Calculated properties

According to HSE06+D3, S2Sn (#12) has a calculated lowest direct bandgap of 1.68 eV, a calculated band gap including spin-orbit coupling of 1.61 eV, a density ρ of 4.35 g/cc and a ΔE vs. competing phases of 129 meV per atom. Measurements on S2Sn (CdI2 type (C6), P-3m1) find a smallest direct gap of 2.88 eV (direct transition, optical absorption). Measurements on S2Sn (P-3m1) find a band gap of 2.31 eV. Measurements on S2Sn (α) find a density of 4.5 g/cm³.
At the r2SCAN+rVV10 level, As3NaZn4 (#38) shows a calculated lowest direct bandgap of 0.37 eV.
At the HSE level, Li2SiTe4Zn (#121) shows a calculated lowest direct bandgap of 1.83 eV and a density ρ of 4.43 g/cc.
According to HSE, H2MoS2 (#187) has a calculated lowest direct bandgap of 2.16 eV.
At the PBE0 level, GaO6Sc3 (#148) shows a calculated lowest direct bandgap of 7.15 eV and a density ρ of 4.41 g/cc.
At the HSE level, Cd2Ta2O7 (Fd-3m) shows a calculated lowest direct bandgap of 4.11 eV, a calculated band gap including spin-orbit coupling of 3.64 eV, a density ρ of 8.27 g/cc and a ΔE vs. competing phases of -24 meV per atom. Measurements on Cd2Ta2O7 (Fd-3m) find a band gap of 3.35 eV.
According to HSE06+D3, Cl2NbS2 (#12) has a calculated lowest direct bandgap of 2.40 eV, a density ρ of 3.67 g/cc and a ΔE vs. competing phases of -65 meV per atom. Experiment gives Cl2NbS2 (C2/m) a density of 3.45 g/cm³ (monoclinic, X-ray density).
According to HSE, O12S3Y2 (#21) has a calculated lowest direct bandgap of 7.21 eV.
According to r2SCAN+U, Gd2Ti2O7 (Fd-3m) has a calculated lowest direct bandgap of 3.45 eV. As measured, it has a band gap of 3.5 eV (cubic pyrochlore).
At the HSE level, RbFeBr3 (Pm-3m) shows a calculated lowest direct bandgap of 3.40 eV and a density ρ of 4.24 g/cc.
At the HSE level, Li3O4V (#121) shows a calculated lowest direct bandgap of 5.81 eV. Experiment gives Li3O4V (Pmn21) an optical gap of 3.87 eV (single crystal, UV-visible transmission edge).
According to HSE, LaO4V (#14) has a calculated lowest direct bandgap of 5.25 eV.
According to HSE, F6Hg2Sn (#148) has a calculated lowest direct bandgap of 4.00 eV.
According to HSE, MgSnN2 (Pmc21) has a calculated lowest direct bandgap of 2.13 eV. In the lab, MgSnN2 (alloy, Fm-3m) shows a band gap of 2.3 eV.
According to HSE, KSbSn (#186) has a calculated lowest direct bandgap of 0.71 eV, a density ρ of 4.19 g/cc and a ΔE vs. competing phases of -38 meV per atom.
According to HSE, As11Cs3 (#5) has a calculated lowest direct bandgap of 1.97 eV.
At the HSE level, BeBrCl (#65) shows a calculated lowest direct bandgap of 5.49 eV.
According to r²SCAN, As2Ga2K2O7 (#166) has a calculated lowest direct bandgap of 4.70 eV.
At the r2SCAN+rVV10 level, AsBa2Br (#166) shows a calculated lowest direct bandgap of 1.34 eV.
According to HSE, Br6Cs2Th (#164) has a calculated lowest direct bandgap of 5.26 eV.
According to GGA-PBE, BaGd2O4 (Cmcm) has a calculated lowest direct bandgap of 2.81 eV.
At the r²SCAN level, N3NbSr2 (#36) shows a calculated lowest direct bandgap of 2.87 eV.
According to HSE, Cs2NaGaF6 (Fm-3m) has a calculated lowest direct bandgap of 8.41 eV, a density ρ of 4.67 g/cc and a ΔE vs. competing phases of 10 meV per atom.
At the HSE level, Bi2Br4O2Pt (#11) shows a calculated lowest direct bandgap of 2.16 eV.
According to HSE, beta-OPb (#57) has a calculated lowest direct bandgap of 3.10 eV. When OPb (P4/nmm) is measured, the smallest direct gap is 2.84 eV (300 K, optical absorption).
According to HSE, NaO3 (#44) has a calculated lowest direct bandgap of 3.45 eV.
According to HSE, NaTi2(AsO4)3 (R-3c) has a calculated lowest direct bandgap of 4.33 eV.
At the HSE level, SiP2H2 (Fdd2) shows a calculated lowest direct bandgap of 2.36 eV.
At the GGA-PBEsol level, O6Pr2RhSc (#14) (remark: 4f levels left out) shows a calculated lowest direct bandgap of 1.70 eV.
At the HSE level, Al3CrO6 (#146) shows a calculated lowest direct bandgap of 5.66 eV.
According to r2SCAN+rVV10, BaO8Tl4V2 (#136) has a calculated lowest direct bandgap of 2.79 eV.
According to HSE, Rb3KTe4 (P-6m2) has a calculated lowest direct bandgap of 1.10 eV.